* Tl2CaCdF6 [P4/mmm]: r2SCAN shifted to the HSE06 gap long-wavelength index of refraction 1.72, electronic part of the relative permittivity (εel) 2.95, refractive index at 589 nm 1.75, static electronic birefringence 0.002, birefringence at 589 nm 0.002, νd 36
* La4BiSb2 [No. 122]: r2SCAN+rVV10 modulus of the bismuth nuclear quadrupole coupling e²Qq/h 140 MHz, highest nuclear quadrupole resonance frequency of bismuth 23.4 MHz, electric field gradient Vzz at Sb 7.63 ×10²¹ V/m², ηQ(Sb) 0.25, modulus of the antimony nuclear quadrupole coupling e²Qq/h 100 MHz, highest nuclear quadrupole resonance frequency of antimony 29.7 MHz
* Sc0.25In0.75N [No. 186], random alloy: HSE06 hybrid DFT theoretical SOC-corrected band gap 1.78 eV
* Ni2FeGeO6 [P1]: r2SCAN+U and HSE06 (remark: signs depend on the cell's orientation) piezoelectric modulus e21 0.38 C/m2, piezoelectric modulus e22 -0.79 C/m2, piezoelectric modulus e23 -0.10 C/m2, piezoelectric modulus e24 0.59 C/m2, piezoelectric modulus e25 -0.06 C/m2, piezoelectric modulus e26 -0.04 C/m2
* FeRh2Pt [No. 123]: r2SCAN meta-GGA local magnetic moment on Fe 3.44 μ_B, local magnetic moment on Rh 0.41 μ_B, local magnetic moment on Pt 0.19 μ_B
* NaLiPdF5 [No. 15]: r2SCAN meta-GGA enthalpy of formation -2.3 eV atom⁻¹
* CoNi2Ga [No. 123], keeping the PtNi2Ga lattice: r2SCAN meta-GGA lowest q = 0 optical phonon frequency ν_opt (minus sign if imaginary) 126.2 cm⁻¹
* terbium pyrogermanate [No. 92]: r2SCAN meta-GGA (remark: 4f levels left out) energy above the hull (EAH) 0.0 meV/atom, theoretical density 6.57 g/cm3
* Fr2WBr6 [Fm-3m]: r2SCAN+U+rVV10 absolute local spin moment on W including SOC 1.38 μ_B
* BaPdS2 [No. 63], holes: r2SCAN+SOC (remark: The undoped crystal's own electrons and holes change the coefficient by 10 μV/K or more up to 10¹⁸ per cm³ at 300 K, up to 10¹⁹ at 600 K and up to 10²⁰ at 900 K, and the second set's often at heavier doping and lower temperature too. Those values, of which some even have their sign reversed, hang on the gap, and on giving electrons and holes the same relaxation time. r2SCAN usually makes a gap too narrow. HSE06 gives these bands a gap of 1.19 eV) Seebeck coefficient S at T = 600 K and doping concentration 1e+18 cm⁻³ -93 μV/K, Seebeck coefficient S at T = 600 K and doping concentration 1e+19 cm⁻³ 152 μV/K, Seebeck coefficient S at T = 600 K and doping concentration 1e+20 cm⁻³ 311 μV/K, Seebeck coefficient S at T = 600 K and doping concentration 1e+21 cm⁻³ 125 μV/K
* stannite Cu2CdGeSe4 [I-42m], P substituting for Se, 1 in 16: HSE06 hybrid DFT theoretical max. energy gap near EF 0.772 eV, theoretical HOMO-LUMO energy gap ΔEHL 0.000 eV [observed: undoped Cu2CdGeSe4 (α, stannite type, I-42m): band gap 1.2 eV]
* NaLi2H3N2 [No. 6], C substituting for N (C_N) (4-fold site), substituted fraction x = 1/8: optB88-vdW total spin magnetic moment of the cell 1 μ_B, maximum local spin moment 0.587 μ_B
* NiAmAtO6 [No. 149]: r2SCAN+U average net Bader charge per Ni atom 1.37 e, average net Bader charge per Am atom 2.49 e, average net Bader charge per At atom 2.83 e, average net Bader charge per O atom -1.11 e
* Nb6Al7 [R-3m]: r2SCAN meta-GGA shear modulus 97.6 GPa, E-modulus 243 GPa, Poisson ratio 0.24, theoretical density 5.86 g/cm3, modulus of hydrostatic compression 157 GPa, A^U 0.03
* Rb4AgF5 [No. 79]: r2SCAN meta-GGA energy above the hull (EAH) 32 meV/atom, cohesion energy 3.53 eV atom⁻¹, theoretical density 4.37 g/cm3
* Sr2PdGa3 [No. 194]: DFT (PBEsol) cell volume per atom 21 A^3/atom
* LiPaCSe [No. 166]: r2SCAN meta-GGA ab-plane hole mass 0.81 m_0
* CrFe3Sb4 [No. 164]: r2SCAN meta-GGA cell volume per atom 19 A^3/atom
* sodium hexachloropalladate, neutral Na-site vacancy (V_Na) in a sheet, pure-element reservoirs, 36-atom supercell: DFT (PBEsol) formation energy 4.9 eV
* Pd6CuAs [C2/m], Au substituting for Cu, 1 in 4: HSEsol N(E) within ~0.4 eV of EF 0.410 states/eV per atom
* neodymium aluminate perovskite [No. 167]: PBE+D3 unit cell dimension a 5.347 Å, lattice constant c 12.919 Å [observed: a = 5.322, c = 12.929 Å (neutron powder diffraction)]
* Ni3O [No. 182]: r2SCAN meta-GGA N(E) within ~0.2 eV of EF 0.859 states/eV per atom, spin polarization near EF -85.15 %, maximum local spin moment 0.968 μ_B
* Ni2Ru2Ir5 [No. 2]: r2SCAN meta-GGA Fermi-level DOS including spin-orbit effects 1.03 per eV per atom, cohesive energy with SOC 5.91 eV atom⁻¹
* C5H7ON3S·3H2O [No. 2], Al substituting for C (Al_C): the study of a defect (r2SCAN+rVV10, along one configuration coordinate) FWHM of the defect emission band at 300 K 0.76 eV, Huang-Rhys factor of the defect 4.7